First-principles data

crystal  symmetry  case  theory  remark  result  observed
Cs₂Na₂CdP₂  R3̄m  -  DFT (PBEsol)  -  lowest q = 0 optical phonon frequency ν_opt (minus sign if imaginary) 38.19 1/cm  -
U3Si  I4/mcm  -  MACE-MPA-0 (a learned potential that was trained on PBE), at its own relaxed structure and not DFT's  -  average volume per atom 18.9 A^3/atom  volume 19.77 Å³/atom (diffraction)
HoCuO₃  Pnma  -  r2SCAN+U  -  rigidity modulus 60 GPa; modulus of elasticity 159 GPa  -
Ba₃V₂Se₈(011̄5) slab  R3̄m  3 Se termination above Se, from the bulk band edges  HSE06 hybrid DFT  -  conduction band minimum below the vacuum level 4.04 eV  -
Y8Ge3PSe4  R-3m  -  r2SCAN meta-GGA  -  EFG tensor eigenvalue Vzz for Ge 0.71 ×10²¹ V/m²; quadrupole asymmetry parameter for germanium 0.32; magnitude of the Ge quadrupole coupling constant 3.39 MHz; Ge NQR frequency ν_NQR (highest line) 0.560 MHz; EFG tensor eigenvalue Vzz for P 0.80 ×10²¹ V/m²; quadrupole asymmetry parameter for phosphorus 0.00  -
ordered Mg₀.₂₅Cd₀.₅Zn₀.₂₅O  Imma  -  r2SCAN with spin–orbit coupling  The undoped crystal's own electrons and holes change the coefficient by 10 μV/K or more up to 10¹⁸ per cm³ at 900 K, and the second set's often at heavier doping and lower temperature too. Those values hang on the gap, and on giving electrons and holes the same relaxation time. r2SCAN usually makes a gap too narrow. HSE06 gives these bands a gap of 1.92 eV  S_undoped(600 K) -482 uV/K; S_undoped(900 K) -299 uV/K  -
ordered Cd₀.₂₅Hg₀.₅Mg₀.₂₅S  Cm  -  MACE-MPA-0 (machine-learned potential)  -  polycrystalline shear modulus in the Voigt-Reuss-Hill approximation 15.82 GPa; Hill Young's modulus EH 42.95 GPa; Poisson's ratio νH in the Hill approximation 0.357; polycrystalline longitudinal elastic wave velocity vl 3.655 km s⁻¹; S-wave velocity of the polycrystalline material 1.722 km s⁻¹; θD from elastic constants 195.0 K  -
wurtzite aluminium nitride  P6₃mc  carbon atom occupying an aluminum lattice site  r2SCAN with HSE06 band edges  -  number of unpaired spins in charge state +1 0.00; number of unpaired spins in charge state 0 1; number of unpaired spins in charge state -1 0.00  -
Cs₂KCrF₆  Fm3̄m  at 300 K  r2SCAN+U  -  third-order force as a percentage of the second-order force for classical thermal displacements 22; percent 4-phonon contribution to τ⁻¹ of heat-carrying phonons 26; coherences' conductivity κC as a percentage of total lattice thermal conductivity 13  -
Y₂IrZnC  P4/mmm  -  r2SCAN meta-GGA  -  second-order elastic constant C11 205 GPa; second-order elastic constant C12 32.5 GPa; second-order elastic constant C13 59.7 GPa; second-order elastic constant C33 425 GPa; second-order elastic constant C44 45.4 GPa; second-order elastic constant C66 29.6 GPa  -
Co(NH₃)₂Cl₂  C2/m  -  r2SCAN+U+rVV10  -  formation energy from the elements -0.66 eV per atom  -
Mg₂Ag₃Au₃  Immm  -  r2SCAN meta-GGA  -  mean imaginary part of the interband dielectric function from 800 to 2500 nm 44  -